Calculated properties

| crystal | symmetry | case | experimental value | functional | remark | result |
|---|---|---|---|---|---|---|
| cubic intermetallic HfPdNiAl | F-43m, cubic | - | - | LDA (VWN) | doubtful: it includes the strain energy of another functional's geometry | energy relative to the P-3m1 structure 42.01 meV/atom |
| orthorhombic CuAlSnS4 (copper aluminum tin sulfide) | Imma, orthorhombic | n-type conduction | - | HSE06 + spin-orbit coupling | - | Seebeck coefficient at 300 K (doping 1e+18 per cm³) -478 μV/K; Seebeck coefficient at 300 K (doping 1e+19 per cm³) -283 μV/K; Seebeck coefficient at 300 K (doping 1e+20 per cm³) -105 μV/K; Seebeck coefficient at 300 K (doping 1e+21 per cm³) -24 μV/K |
| SrGd2O4 | Pnma | - | - | r2SCAN | - | vibrational free energy (50 K) 48 meV/atom; vibrational free energy (100 K) 46 meV/atom; vibrational free energy (200 K) 33 meV/atom; vibrational free energy (298 K) 11 meV/atom; vibrational free energy (600 K) -97 meV/atom; vibrational free energy (1000 K) -297 meV/atom |
| trigonal BeZn3Se3Te | P3m1, trigonal | - | - | PBEsol | without LO-TO splitting | highest zone-center phonon frequency 507 cm⁻¹ |
| monoclinic Sc6SiS5 | C2/m, monoclinic | - | - | r2SCAN | - | colour CIELAB (L*) 59; colour CIELAB (a*) -9; colour CIELAB (b*) -7; colour CIELAB (C*) 11 |
| hexagonal MgTiB4 (magnesium titanium boride) | P6/mmm, hexagonal | - | - | r2SCAN | - | formation energy -0.6 eV per atom |
| hexagonal WSe2(0001)/tetragonal LaCuOS(001) interface | - | - | - | r2SCAN+rVV10 | - | work of separation 0.67 J/m²; shortest distance across 2.37 Å; interface dipole -0.37 eV |
| orthorhombic TaB (tantalum boride) | Cmcm, orthorhombic | - | - | r2SCAN | without LO-TO splitting | highest zone-center phonon frequency 606 cm⁻¹ |
| rhombohedral Na9ScMo6O24 (sodium scandium molybdenum oxide) | R-3, rhombohedral | - | - | HSE06 | - | theoretical band gap 5.7 eV |
| tetragonal FeInNpO6 (iron indium neptunium oxide) | P42nm, tetragonal | - | - | r2SCAN+U | - | sizes of spin moments (with spin-orbit coupling, Fe) 4.01 μB; sizes of spin moments (with spin-orbit coupling, Np) 1.08 μB; net spin moment (with spin-orbit coupling) 5.94 μB per formula unit |
| Ni2Si | I4/mmm | - | Ni2Si (P63/mmc): volume = 10.51 Å³/atom (diffraction) | HSE06 | - | volume 12 Å³ per atom |
| tetragonal MgIn2GeN4 | I-4, tetragonal | - | - | HSE06 with spin-orbit coupling where it matters, averaged at 300 K, over all directions | - | mean hole mass in HSE06 1.30 mₑ |
| tetragonal BaSr2Ti3O9 (barium strontium titanium oxide) | P4/mmm, tetragonal | ε_biax = +0.5% in the (100) plane | - | HSE06 | - | theoretical band gap 3.2 eV |
| tetragonal Y2BiO2(101)/monoclinic Ta2O5(100) interface | - | - | - | r2SCAN+rVV10 | - | shortest distance across 1.88 Å; interface dipole -2.38 eV |
| tetragonal YBiO2I2 | P4mm, tetragonal | - | - | r2SCAN+rVV10 | - | energy above hull 20 meV/atom; cohesive energy 4.65 eV/atom; density 6.72 g/cm³; formation energy with spin-orbit coupling -1.984 eV/atom |
| cubic ZnSe(100) grown on tetragonal SrMoO4(001) | - | - | - | r2SCAN+rVV10 with HSE06 band edges | - | valence offset (film less substrate) 3.58 eV; conduction offset (film less substrate) 0.736 eV |
| monoclinic K2AuOH | P21/m, monoclinic | - | - | r2SCAN shifted to the HSE06 gap | - | refractive index at 589 nm (at 23° from a) 2.04; refractive index at 589 nm (at 42° from c) 2.05; refractive index at 589 nm (along b) 2.33 |
| hexagonal LiTbGe (lithium terbium germanide) | P-62m, hexagonal | valence-band holes | - | r2SCAN + spin-orbit coupling | The undoped crystal's own electrons and holes change the coefficient by 10 μV/K or more up to 10²⁰ per cm³ at 300 K, up to 10²⁰ at 600 K and up to 10²¹ at 900 K, and the second set's often at heavier doping and lower temperature too. Those values, of which some even have their sign reversed, hang on the overlap, and on giving electrons and holes the same relaxation time. r2SCAN can close a real gap. In the DFT code and without spin-orbit coupling, HSE06 gives these bands no gap | Seebeck coefficient at 900 K (doping 1e+18 per cm³) -28 μV/K; Seebeck coefficient at 900 K (doping 1e+19 per cm³) -25 μV/K; Seebeck coefficient at 900 K (doping 1e+20 per cm³) 4 μV/K; Seebeck coefficient at 900 K (doping 1e+21 per cm³) 100 μV/K |
| MgV2Ga4 | I4/mmm | - | - | r2SCAN | - | mean Bader basin volume (Mg) 6.2 Å³; mean Bader basin volume (V) 12.2 Å³; mean Bader basin volume (Ga) 20.1 Å³ |
| trigonal KCdAsF6 | P312, trigonal | - | - | r2SCAN | - | mean electron effective mass 4.10 electron masses |
| orthorhombic CdPdRh2O6 (cadmium palladium rhodium oxide) | Cmmm, orthorhombic | - | - | r2SCAN | - | electrons per atom (filled shells, O 2p) 4.9; band centre from the Fermi level (filled shells, O 2p) -4.02 eV |
| CuInS2 | R3m | - | - | HSE06 + spin-orbit coupling | - | undoped carriers of each sign (300 K) 3.6e+18 per cm³; undoped carriers of each sign (600 K) 1.4e+19 per cm³; undoped carriers of each sign (900 K) 2.9e+19 per cm³ |
| Tb2AlGe3 | Pnma | - | - | r2SCAN | - | states at the Fermi level 0.36 per eV per atom |
| tetragonal Li2SrGeS4 | I-42m, tetragonal | lithium vacancy defect (Vac_Li), at the chemical potential limit most favorable to the defect | - | r2SCAN with HSE06 band edges | further charges may be stable | formation energy with Fermi level in mid gap 0.12 eV |